Computed values

Formula; Space group; System; Theory; Result; observed
KLaSiSe4; P21; -; r2SCAN+rVV10 shifted to the HSE06 gap; "optical absorption edge at 1 μm⁻¹ (direct transitions only) 3.33 eV; theoretical absorption threshold measured from the band-gap energy 0.34 eV; optical absorption edge at 10 μm⁻¹ (direct transitions only) 3.77 eV; absorption coefficient at 589 nm from direct transitions 0.00 per μm; theoretical maximum power conversion efficiency of a 0.5 μm thick solar cell from direct absorption 2.2 %"; -
Na5ClF4; C2/m; -; DFT-r2SCAN; "electron mass 2° off the a-axis 0.51 m_e; electron effective mass along a direction 2° from the reciprocal axis c* 0.55 m_e; electron effective mass along the b axis 0.58 m_e"; -
CaRuB4; Cmmm, orthorhombic; -; DFT-r2SCAN; "average Ca Bader charge 1.38 e; average Ru Bader charge 0.16 e; average B Bader charge -0.39 e"; -
Sr2AuBi2; C2/m, monoclinic; -; r2SCAN+rVV10; N(EF) with SOC 0.17 per eV per atom; -
beta-Ga2O3; C2/m, monoclinic; Ga-site Fe (Fe_Ga), 4i site at (0.34, 0, 0.19); DFT-HSE06; "(2+/1+) charge transition level above the VBM 0.16 eV; (2+/1+) charge transition level below the CBM 4.04 eV; (1+/0) charge transition level above the VBM 0.49 eV; (1+/0) charge transition level below the CBM 3.72 eV; (0/1−) charge transition level above the VBM 3.66 eV; (0/1−) charge transition level below the CBM 0.55 eV"; Ga2O3 (β, C2/m): defect level below the conduction band 0.8 eV (for Fe, deep acceptor, mainly on octahedral Ga(II) site)
Y4Hf3Si3O18; Cm, monoclinic; -; GW (G0W0@r2SCAN); theoretical lowest direct bandgap 5.978 eV; -
Sc3As; Cmcm, orthorhombic; -; DFT-r2SCAN; minimum Sc–As interatomic distance 2.76 Å; -
Mg2GaSbO6; R3, rhombohedral; -; a hybrid's calculation of manganese's light (HSE06 ΔSCF on r2SCAN+U's structure, scaled to measurement); luminescence energy of divalent manganese 1.887 eV; -